Computed values

Sc4RhAl (F-43m) by r²SCAN => hull distance 0.0 meV/atom, atomisation energy per atom 4.76 eV/atom, D(E_F) 0.76 per eV per atom, bare electronic specific heat coefficient γ 10.74 mJ/(mol K²), crystallographic density D_x 4.12 g/cc
tetragonal MoNb2Si2 (P4/mbm) by r²SCAN => hull distance 36 meV/atom, atomisation energy per atom 6.16 eV/atom, D(E_F) 0.54 per eV per atom, bare electronic specific heat coefficient γ 6.35 mJ/(mol K²), crystallographic density D_x 7.32 g/cc
tetragonal Ga4In (I4/mmm) by r²SCAN => hull distance 51 meV/atom, atomisation energy per atom 2.70 eV/atom, D(E_F) 0.34 per eV per atom, bare electronic specific heat coefficient γ 4.05 mJ/(mol K²), crystallographic density D_x 6.41 g/cc
SnAs (I4mm) by r2SCAN+rVV10 => hull distance 0.0 meV/atom, atomisation energy per atom 3.36 eV/atom, D(E_F) 0.25 per eV per atom, bare electronic specific heat coefficient γ 1.20 mJ/(mol K²), crystallographic density D_x 6.55 g/cc, E_form (SOC) -0.090 eV/atom; vs expt.: SnAs (Fm-3m): Sommerfeld coefficient 2.66 mJ/(mol K²) (from 0.4 to 6 K, by thermal relaxation calorimetry, on a crystal)
monoclinic CoMgY (C2/m) by r²SCAN => hull distance 70 meV/atom, atomisation energy per atom 3.57 eV/atom, D(E_F) 0.59 per eV per atom, bare electronic specific heat coefficient γ 4.17 mJ/(mol K²), crystallographic density D_x 4.37 g/cc
cubic AuCaGeLa (F-43m) by r²SCAN => hull distance 54 meV/atom, atomisation energy per atom 4.19 eV/atom, D(E_F) 0.11 per eV per atom, bare electronic specific heat coefficient γ 1.00 mJ/(mol K²), crystallographic density D_x 7.33 g/cc, E_form (SOC) -0.856 eV/atom
WNiPt2 (I4/mmm) by r²SCAN => hull distance 33 meV/atom, atomisation energy per atom 6.24 eV/atom, D(E_F) 0.63 per eV per atom, bare electronic specific heat coefficient γ 5.92 mJ/(mol K²), crystallographic density D_x 18.69 g/cc, E_form (SOC) -0.231 eV/atom
tetragonal BaGe2In4 (P4_2/mnm) by r²SCAN => hull distance 138 meV/atom, atomisation energy per atom 3.00 eV/atom, D(E_F) 0.37 per eV per atom, bare electronic specific heat coefficient γ 6.09 mJ/(mol K²), crystallographic density D_x 6.51 g/cc
tetragonal Ba2GaIn4Mg3 (P-4m2) by r²SCAN => hull distance 64 meV/atom, atomisation energy per atom 2.56 eV/atom, D(E_F) 0.37 per eV per atom, bare electronic specific heat coefficient γ 8.7 mJ/(mol K²), crystallographic density D_x 5.09 g/cc
hexagonal BGeNb2 (P6_3/mmc) by r²SCAN => hull distance 101 meV/atom, atomisation energy per atom 6.31 eV/atom, D(E_F) 0.48 per eV per atom, bare electronic specific heat coefficient γ 4.56 mJ/(mol K²), crystallographic density D_x 7.50 g/cc
monoclinic PdSnY2 (P2_1/m) by r²SCAN => hull distance 17 meV/atom, atomisation energy per atom 4.80 eV/atom, D(E_F) 0.24 per eV per atom, bare electronic specific heat coefficient γ 2.28 mJ/(mol K²), crystallographic density D_x 6.61 g/cc, E_form (SOC) -0.904 eV/atom
rhombohedral ScTe8Zr4 (R-3m) by r2SCAN+rVV10 => hull distance 23 meV/atom, atomisation energy per atom 4.83 eV/atom, D(E_F) 0.47 per eV per atom, bare electronic specific heat coefficient γ 14.3 mJ/(mol K²), crystallographic density D_x 6.25 g/cc, E_form (SOC) -1.117 eV/atom